First-principles data

| formula | symmetry | system | theory | remark | result | experiment |
|---|---|---|---|---|---|---|
| Cs2PdSb2 | Cmcm | - | GGA-PBE | - | computed smallest direct band-gap energy Eg,dir 1.05 eV | - |
| RbCrTi3O8 | Cm | - | HSE06 hybrid DFT | - | computed Eg 3.5 eV | - |
| CeNiZn | P-62m | - | r2SCAN meta-GGA | - | net magnetization 0.1 Bohr magnetons per atom | - |
| Cs9Cr2P4H5 | I4/mmm | - | r2SCAN+rVV10 | - | net magnetization 0.0 Bohr magnetons per atom | - |
| Y2ZnO2 | I4/mmm | - | r2SCAN meta-GGA | - | plasma energy (minimum over polarisation directions) 1.61 eV; flat-surface solar absorptance 50 %; visible light transmittance of a film 200 nm thick 0.0 %; principal plasma energy ratio ħω_p,mid/ħω_p,max 1 | - |
| alpha-cesium chloride | Pm-3m | - | GW (G0W0@PBE) | - | computed Eg 7.9 eV | band gap = 8.2 eV |
| NbIr | Pmma | on the lattice of WIr | DFT-LDA | - | average DOS within approximately ±0.2 eV of the Fermi level 0.891 states/eV per atom | - |
| RbRh2As2 | I4/mmm | - | r2SCAN+rVV10 | - | theoretical density 6.63 g/cm³; energy above the lowest-energy combination of other phases -124 meV per atom; cohesive energy per atom 4.41 eV atom⁻¹; electronic density of states at the Fermi level N(EF) 0.29 per eV per atom | - |
| SrSn3 | Pm-3m | - | r2SCAN meta-GGA | - | theoretical density 6.47 g/cm³; cohesive energy per atom 3.27 eV atom⁻¹; electronic density of states at the Fermi level N(EF) 0.246 per eV per atom | - |
| CeIr2B2C | I4/mmm | - | r2SCAN meta-GGA | - | theoretical density 12.15 g/cm³; energy above the lowest-energy combination of other phases 4 meV per atom; cohesive energy per atom 7.05 eV atom⁻¹; electronic density of states at the Fermi level N(EF) 0.31 per eV per atom | - |
| Ti4B2O3 | P-3m1 | - | GGA-PBE | - | heat of formation -1.9 eV atom⁻¹ | - |
| K2Ca(CO3)2 | P-3m1 | - | r2SCAN meta-GGA | - | volume per atom 15 A^3/atom | K2Ca(CO3)2 (R-3m): volume = 13.83 Å³/atom (diffraction) |
| RbAuF2 | R-3m | - | r2SCAN meta-GGA | - | theoretical density 5.15 g/cm³; energy above the lowest-energy combination of other phases 105 meV per atom; cohesive energy per atom 3.31 eV atom⁻¹ | - |
| W2PtAl5 | P4/mmm | - | r2SCAN+rVV10 | doubtful: it includes the strain energy of another functional's geometry | heat of formation -0.2 eV atom⁻¹ | - |
| gallium phosphide | P3m1 | Mg on the Ga site (MgGa), substitution level 1/18 | GGA-PBE | - | computed largest energy gap near the Fermi level 1.240 eV; computed HOMO-LUMO energy gap ΔEHL 0.000 eV | undoped GaP (phase not stated): band gap = 2.25 eV (300 K, thermal band gap) |
| Mn2Ni4InSn | I41/amd | - | r2SCAN meta-GGA | - | max. atomic moment 3.85 μ_B; net magnetization 0.98 T; Fermi-level spin polarization magnitude 35 %; energy advantage of parallel spin alignment over the best alternative arrangement 73 meV per magnetic atom | - |